Calculated properties

triclinic BiAlBr6 [P-1, no. 2] / r2SCAN+rVV10 / maximum eigenvalue of the hole effective-mass tensor: 18.69 m_0 / VB1–VB2 splitting at the VBM: 0.07 eV / minimum energy separation to the next conduction band for states near the CBM: 0.29 eV / minimum VB1–VB2 splitting over states near the VBM: 0.00 eV / average effective mass of the heavier carrier: 5.15 m_0 / heavier-to-lighter carrier mean effective mass ratio: 5.43
ScSCl [Pmmn] / r2SCAN+rVV10 / D_calc: 2.71 g/cc / energy of cohesion: 5.22 eV per atom
tetragonal perovskite PbVO3 / r2SCAN+U / G: 45 GPa / modulus of elasticity: 109 GPa
hexagonal iron monoantimonide (FeSb) [P6_3/mmc, no. 194] / LAK (remark: not the ground state) / DOS within ~0.2 eV of EF: 1.275 states/eV per atom / mean Fermi velocity ⟨vF⟩: 1.959 10⁵ m/s / spin polarization near EF: -74.19 % / maximum spin magnetic moment on a single atom: 3.000 μB
cubic Cs2TlScCl6 [Fm-3m, no. 225] / HSE06 hybrid DFT / theoretical energy gap: 4.66 eV
tetragonal CsCoO2 [I-42d, no. 122] / r2SCAN+U / D_calc: 5.20 g/cc
monoclinic Sr2Sb2O2Se3 [C2/c, no. 15] / r2SCAN+rVV10 / atomic volume: 23.8 Å³/atom; vs measured: Sr2Sb2O2Se3 (P21/c): volume = 24.05 Å³/atom (295 K, diffraction)
monoclinic NaSiO(AsO4) [C2/c, no. 15] / r2SCAN meta-GGA / theoretical Eg^dir: 3.95 eV
monoclinic GaAl5PSb2As3 [Pm, no. 6] / GGA-PBE / mean separation ⟨d⟩ between arsenic and its 4 closest neighbors: 2.505 angstrom / mean separation ⟨d⟩ between antimony and its 4 closest neighbors: 2.631 angstrom
tetragonal LaPaN2Se [I4mm, no. 107] / r2SCAN+rVV10 / atomic volume: 19.3 Å³/atom
tetragonal TlLaS4 [P4/n, no. 85], temperature: 300 / Boltzmann equation in PET-MAD, on a structure that the potential relaxed and DFT didn't / κC/(κP + κC) at 300 K (phonon BTE, ML potential): 14 % / relative contribution of four-phonon processes to the scattering of heat-carrying modes at 300 K, from the Boltzmann transport equation with a machine-learned potential: 18 % / phonon mean free path at which the normalized cumulative κL reaches 0.5 (BTE with an MLFF, T = 300 K): 5.8 nm
RbTlSeO3 [P-3] / r2SCAN meta-GGA / D_calc: 5.46 g/cc / energy above the convex hull of competing phases: -2 meV per atom / energy of cohesion: 3.55 eV per atom
shcherbinaite (vanadium pentoxide), 2D sheet, 2 layers / PBE+D3(BJ) / cleavage energy: 0.43 J/m²
orthorhombic potassium diiodoargentate (KAgI2) [Cmc2_1, no. 36] / HSE06 hybrid DFT / theoretical energy gap: 3.27 eV
cubic Laves phase HfZn2 / r2SCAN meta-GGA / electron-phonon interaction constant lambda: 0.708 / electronic MFP λe (T = 300 K): 2.144 nm
Si: silicon with 3 H added, structure 31f19c / PBEsol / energy relative to the initial configuration: -0.23 eV
MgCd3Se4 [I-42m] / r2SCAN with independent particles and rev-vdW-DF2's gap / independent-particle electronic dielectric constant: 6.73 / polarization-dependent absorption edge shift: 0.01 eV
hexagonal YRh5 [P6/mmm, no. 191] / r2SCAN meta-GGA / atomic volume: 16.7 Å³/atom; vs measured: volume = 16.38 Å³/atom (diffraction)
orthorhombic NbNBr2 [Imm2, no. 44] / r2SCAN+rVV10 / atomic volume: 24.1 Å³/atom
spinel MgNi2O4 / r2SCAN meta-GGA / max. atomic moment: 0.96 μB / magnetization: 0.34 T / absolute spin polarisation at the Fermi level: 100 % / energy change from FM to the most stable non-FM ordering: 12 meV per magnetic atom
rhombohedral LiCdInS2 [R3m, no. 160] / r2SCAN meta-GGA / electronic part of the relative permittivity (εel): 6.25 / minimum optical vibrational frequency: 42 1/cm / highest optical phonon frequency for q → 0 including the nonanalytic term: 344 1/cm / Li vibrational wavenumber (in phase with its own images): 230 1/cm
orthorhombic Sr2OBr2 [Ibam, no. 72] / DD-r2SCANH with spin-orbit coupling / theoretical energy gap: 6.24 eV
orthorhombic NdMn2SiC [Cmcm, no. 63] / GGA-PBE (remark: 4f moments left out) / net magnetization: 0.56 μ_B/atom
triclinic Cd6Ti6TeO20 [P1, no. 1] / HSE06 hybrid DFT / theoretical Eg^dir: 3.73 eV / theoretical band gap in the presence of spin-orbit coupling: 3.69 eV